Computed values

Within r2SCAN, tetragonal Nb₂Co₂InBi intermetallic in No. 122 is found to have an energy above the convex hull of 58 meV/atom, a cohesive energy Ec of 4.56 eV per atom, a theoretical density of 9.70 g/cm3 and a formation enthalpy with spin-orbit coupling of -0.034 eV per atom.
Within r2SCAN, MgCuAu2 in P4/mmm is found to have a plasma frequency of 7.86 eV, an rms electron group velocity at EF of 11.9 ×10⁵ m/s, a product of resistivity and mean free path of 9.91 ×10⁻¹⁶ Ω m², a minimum plasma energy ħω_p of 7.70 eV, an ωp,max of 8.18 eV and a ρλ product along the best axis of 9.40 ×10⁻¹⁶ Ω m².
Within r2SCAN, hexagonal dilithium peroxide (LiO) in No. 187 (at p = 4 GPa) is found to have an a of 3.044 Å, a unit-cell edge length c of 3.880 Å, a theoretical density of 2.447 g/cm3, an average nearest-neighbour interatomic distance of 1.773 Å, a distance from lithium to the closest atom in its first coordination shell of 1.917 Å and a maximum first-shell bond length around lithium of 2.114 Å. Measurements on LiO (P63/mmc) at ambient pressure find a density of 2.3 g/cm³.
Within r2SCAN, CaCo12B6 in R-3m is found to have a bulk modulus B of 206 GPa.
Within r2SCAN, Rh6CuIn5 in Cmmm is found to have a Rh-4d N(EF) per eV per Rh atom of 0.27, a Cu-3d N(EF) per eV per Cu atom of 0.17, an In-5s N(EF) per eV per In atom of 0.011 and an In-5p N(EF) per eV per In atom of 0.097.
orthorhombic titanium tungsten molybdenum silicide TiW₂MoSi₈ in No. 47 was studied in HSE06, where its average volume per atom equals 13.4 Å³/atom.
hexagonal Cs₂NaFeF₆ was studied in r²SCAN+U, where its principal component of the electric field gradient at the sodium site equals 0.067 ×10²¹ V/m², its asymmetry parameter of the electric field gradient at Na equals 0.00, its magnitude of the Na quadrupole coupling constant equals 0.169 MHz and its max. NQR freq. (Na) equals 0.085 MHz.
cubic Ra₂LaAsO₆ in No. 225 was studied in PET-MAD-S 1.6 (machine-learned potential), where its lowest ω_opt(Γ) (< 0 if imaginary) equals 97.60 cm^-1.
Within r2SCAN, cubic barium holmium ruthenium oxide Ba₂HoRuO₆ in No. 225 is found to have a maximum atomic-sphere spin moment excluding 4f moments of 1.57 Bohr magnetons.
Within r2SCAN, ZrZnGe2 in P4/nmm (remark: metallic, and in good metals electrons carry most of the heat) is found to have a carrier thermal conductivity at 300 K according to the Wiedemann–Franz law of 28 W/(m K), a Pugh ratio (K/G) of 1.56, a longitudinal sound velocity vL of 5.34 km/s, a transverse sound velocity of 3.13 km/s, an average sound velocity of 3.47 km/s, a Debye characteristic temperature of 401 K and a minimum phonon thermal conductivity of 0.97 W/(m K).
orthorhombic V₂NiPt₅ intermetallic in No. 55 was studied in r2SCAN, where its V-3d N(EF) per eV per V atom equals 1.63, its Ni-3d N(EF) per eV per Ni atom equals 1.13 and its Pt-5d N(EF) per eV per Pt atom equals 0.53.
Within r2SCAN, the (10-10) surface of W3Mo3Al2 in R32 (4.0 Å film) is found to have an electron work function of 4.27 eV.
Within r²SCAN+U, La2CoF8 in C2/m is found to have a ⟨V_Bader⟩(La) of 17.9 Å3, a ⟨V_Bader⟩(Co) of 9.3 Å3 and a ⟨V_Bader⟩(F) of 15.4 Å3.
an Yb₃Si₅/beryllium telluride (110) Schottky contact was studied in r²SCAN with HSE06 band edges (remark: this method failed a lab check: a barrier's change between two contacts on one III–V crystal; this method failed a lab check: a barrier's change between two nitrides or other such compounds on Si or Ge), where its ΦBn equals 1.94 eV and its ΦBp equals 0.472 eV.
Within r2SCAN, ScCuCd2 in I4/mmm is found to have an average volume per atom of 18.7 Å³/atom.
Within r2SCAN, tetragonal magnesium boronitride (Mg₃BN₃) in No. 123 is found to have an electron polaron coupling constant α of 1.14, an Eb (electron polaron) of 78 meV, an effective mass of the electron polaron of 0.39 m_e and an average LO phonon energy of 68 meV.
Within r²SCAN+rVV10 with independent particles and HSE06's gap, where absorption reaches 1 per μm, Ga2SiSe in I-42d (gap: HSE06, wavelength: 2000, thickness: 500) (remark: by direct transitions alone, 0.20 eV above the indirect gap) is found to have an E(α = 1 μm⁻¹) of 1.97 eV.
silver (111) in contact with osmium diboride (110) was studied in r²SCAN+rVV10, where its work of separation equals 2.43 J m⁻², its interfacial work of adhesion (bounded above by 2γ of the metal) equals 2.43 J m⁻², its contact angle θ equals 16 degrees and its interlayer distance at the interface equals 2.06 Å.
Within RPA on RPBE's orbitals, for r²SCAN+rVV10's lowest face, rock-salt zirconium(IV) carbide is found to have a RPA surface energy of 2.02 J m⁻².
ScTiCu in Cmmm was studied in PBEsol (remark: doubtful), where its net magnetic moment μ equals 0.06 Bohr magnetons per atom.
Within DD-RSH-CAM, orthorhombic indium tin fluoride InSnF₅ in No. 71 (ε_biax = +1.5% in the (001) plane) is found to have a calculated E_gap of 5.03 eV.
cubic MgHfIrAl intermetallic in No. 216 was studied in r2SCAN, where its phonon cutoff frequency equals 374 cm^-1, its highest longitudinal-optic mode frequency at the Brillouin zone centre equals 343 cm^-1, its average phonon wavenumber equals 205 cm^-1, its Debye temperature from the mean phonon frequency equals 393 K, its widest gap in the phonon density of states equals 24 cm^-1 and its vibrational zero-point energy equals 38.1 meV/atom.
Within PBEsol+DMFT, the (110) surface of Mn2Ag2AsS6 in C2/m (10.1 Å film) (remark: not the ground state) is found to have a largest local d moment surviving at long times in the paramagnet of 3.760 Bohr magnetons and a maximum instantaneous local moment of a d shell of 3.901 Bohr magnetons.
Within r2SCAN, the dilute limit of Ta doping in hexagonal pentatitanium trisilicide (Ti₅Si₃) in No. 193 (remark: it replaces Ti; with a chemical potential of -0.71 eV for the replaced atom) is found to have a solution energy E_sol (elemental solute reference) of -0.43 eV.
Within LDA, rock-salt caesium bromide in No. 225 (remark: without LO-TO splitting) is found to have a top zone-centre optical mode of 84 cm^-1. In the lab, CsBr (Pm-3m) shows a highest zone-centre phonon of 76.39 cm⁻¹ (measured phonon dispersion).
monoclinic tin selenide Sn₂Se₅ in No. 12 was studied in PBEsol (remark: without LO-TO splitting), where its top zone-centre optical mode equals 219 cm^-1.
The (11-1) surface of LiCoF4 in P21/c (ending in F over LiCoF2) was studied in r²SCAN+U, where its outward displacement of the outermost F atoms relative to the slab centre equals -0.04 Å.
HfVW in Imma was studied in r2SCAN, where its reflectance at 450 nm equals 61 %, its reflectance at 550 nm equals 63 %, its reflectance at 633 nm equals 59 % and its reflectance at 650 nm equals 59 %.
Within r2SCAN, Sc3O3(PO4) in R3m is found to have an average volume per atom of 13.1 Å³/atom.
Fe2(PO4)3 in R-3c was studied in r²SCAN+U, where its average phonon wavenumber equals 433 cm^-1, its Debye temperature from the mean phonon frequency equals 831 K, its widest gap in the phonon density of states equals 462 cm^-1, its vibrational zero-point energy equals 80.5 meV/atom and its isochoric specific heat capacity (298 K) equals 0.752 J g⁻¹ K⁻¹.
orthorhombic calcium aluminum nitride Ca₃Al₂N₄ in No. 58 was studied in r2SCAN, where its shear modulus of elasticity equals 87.4 GPa, its Young's modulus of elasticity equals 209 GPa, its Poisson coefficient equals 0.19, its theoretical density equals 3.14 g/cm3, its modulus of hydrostatic compression equals 108 GPa and its Ranganathan–Ostoja-Starzewski anisotropy index equals 0.50. In experiments on Ca3Al2N4 (monoclinic, first polymorph), the density is 3.097 g/cm³ (single crystal, calculated from X-ray cell).
orthorhombic BaSr₂Pt intermetallic in No. 63 was studied in r²SCAN+rVV10, where its ρλ along the worst axis equals 51.1 ×10⁻¹⁶ Ω m².